HoBi2O4I (space group No. 123) by r2SCAN meta-GGA (remark: without LO-TO splitting) -> ω_max(Γ) 541 cm^-1
Ca2PdO4 (space group No. 55) by r2SCAN meta-GGA (remark: without LO-TO splitting) -> ω_max(Γ) 594 cm^-1
BeZn4Se2Te3 (space group No. 8), at a pressure of 1 GPa by DFT (PBEsol) (remark: without LO-TO splitting) -> ω_max(Γ) 492 cm^-1
Cd3ZnS3Te (space group Pm) by SevenNet-0 (machine-learned potential) (remark: without LO-TO splitting) -> ω_max(Γ) 251 cm^-1
NiWO4 (space group No. 13), (001) biaxial strain, ε = +1% by HSE06 hybrid DFT (remark: not the ground state; without LO-TO splitting) -> ω_max(Γ) 907 cm^-1 [experiment: unstrained NiWO4 (wolframite, monoclinic P2/c): highest zone-centre phonon = 890 cm⁻¹ (powder, Raman spectroscopy)]
Mg3IrO6 (space group R-3) by r2SCAN meta-GGA (remark: without LO-TO splitting) -> ω_max(Γ) 781 cm^-1
In2O3 (space group No. 12), uniaxially strained by +1.5% along [100] by HSE06 hybrid DFT (remark: without LO-TO splitting) -> ω_max(Γ) 631 cm^-1 [experiment: unstrained In2O3 (cubic bixbyite, Ia-3): highest zone-centre phonon = 636.2 cm⁻¹ (single crystal, 10 K, Raman spectroscopy)]
BaLaPSe (space group No. 160) by DFT (PBEsol) (remark: without LO-TO splitting) -> ω_max(Γ) 230 cm^-1
Cr2Cu3Ge (space group No. 194) by SevenNet-0 (machine-learned potential) (remark: not the ground state; without LO-TO splitting) -> ω_max(Γ) 385 cm^-1
YBi2WO8 (space group No. 65) by r2SCAN meta-GGA (remark: has imaginary modes; without LO-TO splitting) -> ω_max(Γ) 775 cm^-1
Ga7P2N4Sb (space group No. 160) by PET-OMAD-S (machine-learned potential) (remark: without LO-TO splitting) -> ω_max(Γ) 613 cm^-1
Td-WSe2 by r2SCAN+D3(BJ) (remark: without LO-TO splitting) -> ω_max(Γ) 302 cm^-1 [experiment: WSe2 (P63/mmc): highest zone-centre phonon = 310 cm⁻¹ (resonant Raman scattering)]
hexagonal TiB2, (10-10) biaxial strain, ε = +2.4% by PET-MAD-S 1.6 (machine-learned potential) (remark: without LO-TO splitting) -> ω_max(Γ) 797 cm^-1
beta-tridymite SiO2 by r2SCAN meta-GGA (remark: has imaginary modes; without LO-TO splitting) -> ω_max(Γ) 1265 cm^-1 [experiment: SiO2 (P42/mnm): highest zone-centre phonon = 966.2 cm⁻¹ (Raman)]
MgBiO3 (space group No. 148) by BEEF-vdW (remark: without LO-TO splitting) -> ω_max(Γ) 521 cm^-1
Zr6InSi (space group P-6m2) by PET-OMAD-S (machine-learned potential) (remark: without LO-TO splitting) -> ω_max(Γ) 232 cm^-1
HfTiNi6 (space group Cmmm) by HSE06 hybrid DFT (remark: without LO-TO splitting) -> ω_max(Γ) 252 cm^-1
InAl3Sb2As2 (space group Cm) by MACE-MPA-0 (machine-learned potential) (remark: without LO-TO splitting) -> ω_max(Γ) 326 cm^-1
Cr2Mn (space group Cmcm), -0.8% biaxial strain in the (010) plane by r2SCAN meta-GGA (remark: without LO-TO splitting) -> ω_max(Γ) 338 cm^-1
SnGe3 (space group No. 160) by DFT (PBEsol) (remark: without LO-TO splitting) -> ω_max(Γ) 265 cm^-1
InB4N5 (space group No. 44) by SevenNet-0 (machine-learned potential) (remark: without LO-TO splitting) -> ω_max(Γ) 1084 cm^-1
Ga2Al3N5 (space group I4/mmm), +1.2% shear strain between [110] and [001] by r2SCAN meta-GGA (remark: without LO-TO splitting) -> ω_max(Γ) 801 cm^-1
IrCd2 (space group No. 225), in the IrIn2 lattice by vdW-DF-C09 (remark: without LO-TO splitting) -> ω_max(Γ) 144 cm^-1
CaYC4 (space group No. 65), uniaxially strained by +3% along [001] by HISS (remark: without LO-TO splitting) -> ω_max(Γ) 1935 cm^-1